tetragonal bismuth chloride oxide (P4/nmm)
functional: r2SCAN+rVV10
κph,a (300 K, r2SCAN BTE): 5.30 W/mK
lattice thermal cond. κ_latt ∥ b (T = 300 K, r2SCAN, Boltzmann eq.): 5.30 W/mK
lattice thermal conductivity along [001] at 300 K obtained by solving the BTE with r2SCAN force constants: 1.41 W/mK
κ-weighted median phonon MFP (r2SCAN, BTE, 300 K): 13.1 nm
isotopically pure average lattice thermal conductivity at 300 K (r2SCAN, BTE): 4.04 W/mK
4ph scattering rate Γ_4ph normalised by the total rate for heat-carrying modes at 300 K (BTE with r2SCAN force constants): 9.2 %
lab value: thermal conductivity = 1.2 W/(m K) (polycrystal, in the basal plane, 295 K)

Ca3O7Ti2 (Pbcn)
functional: r²SCAN
mh* (∥ b): 4.6 m_0
effective mass of holes in the c direction: 4.9 m_0

PtRuVW (Pmmm)
functional: r²SCAN
elastic constant C44: 185 GPa
elastic constant C55: 231 GPa
elastic constant C66: 178 GPa

Mg2Co5SiB2 (P4/mbm)
functional: r²SCAN
shortest Co–B bond length: 2.02 Å
shortest Co–Si bond length: 2.37 Å
shortest Mg–B bond length: 2.46 Å

Cr4InNiSe8 (F-43m)
functional: r²SCAN
ΔHf: -0.73 eV/atom

K4LaNp3O12 (Im-3m)
functional: r²SCAN
E above hull: 24 meV/atom
cohesion energy: 5.69 eV/atom
crystallographic density Dx: 6.14 g/cm³
formation enthalpy with spin-orbit coupling: -2.997 eV/atom

Cd4O5Zn (R3m)
functional: r²SCAN
electron density-of-states effective mass: 0.059 m_0
NC (300 K): 3.6e+17 cm^-3
CB1–CB2 separation: 1.57 eV
effective mass of a hole (m*h): 2.4 m_0
valence-band density-of-states effective mass: 3.7 m_0
300 K effective density of valence-band states NV: 1.8e+20 cm^-3

B2FeGaO6 (R-3)
functional: r2SCAN+U
boron 2p occupation number per atom: 1.0
B 2p-band center vs. VBM (occupied states): -4.81 eV
oxygen 2p occupation number per atom: 5.0
O 2p-band center vs. VBM (occupied states): -3.17 eV

Hf2N2O (I4/mmm), Fe atom occupying a Hf lattice site
functional: r2SCAN with HSE06 band edges
zero-phonon energy for electron capture at a centre of charge 0: 1.73 eV
E_rel (e⁻ capture at q = 0): 0.78 eV
⟨ħω⟩ (e⁻ capture, initial q = 0): 76 meV
lower bound on the HR factor for electron capture at charge 0: 10.4
luminescence band maximum for radiative capture of an electron by the defect with charge 0: 0.94 eV

BaIrO6Pd (P312), (0001) plane strained biaxially by -0.8%
functional: BLYP
D(E) averaged from about 0.2 eV below to about 0.2 eV above EF: 0.340 states/eV per atom
spin polarization near the Fermi level: 10.55 %
maximum local spin moment: 1.315 μ_B

LuCo4Au (F-43m)
functional: mBEEF
magnetization M: 1.02 μB per atom

Ca3Ir2As4 (C2/m)
functional: r²SCAN
Ca 3d projected DOS at the Fermi level (states/eV per Ca atom): 0.20
Ir 5d projected DOS at the Fermi level (states/eV per Ir atom): 0.53
As 4s projected DOS at the Fermi level (states/eV per As atom): 0.020
As 4p projected DOS at the Fermi level (states/eV per As atom): 0.38

F7In3Si (Cm)
functional: r2SCAN+rVV10
EFG Vzz (Si): -0.16 ×10²¹ V/m²
silicon electric field gradient (EFG) asymmetry parameter: 0.98

RaIn2O4 (P21/m)
functional: HSE06
theoretical band gap Eg: 3.38 eV

GeNi3 (P63/mmc), +2.4% [1-100] uniaxial strain, lateral dimensions fixed
functional: r²SCAN
average nearest-neighbour interatomic distance: 2.495 Å
d_min(Ni–first shell): 2.493 Å
longest center-to-vertex distance in the Ni coordination polyhedron: 2.565 Å

α-quartz silica, Ga atom occupying a Si lattice site adjacent to a Mg atom occupying a Si lattice site
functional: HSE06
remark: Ga_Si–Mg_Si(-3) may not be converged
charge-state transition level (2-/3-) referenced to the VBM: 4.96 eV
charge-state transition level (2-/3-) under the CBM: 2.83 eV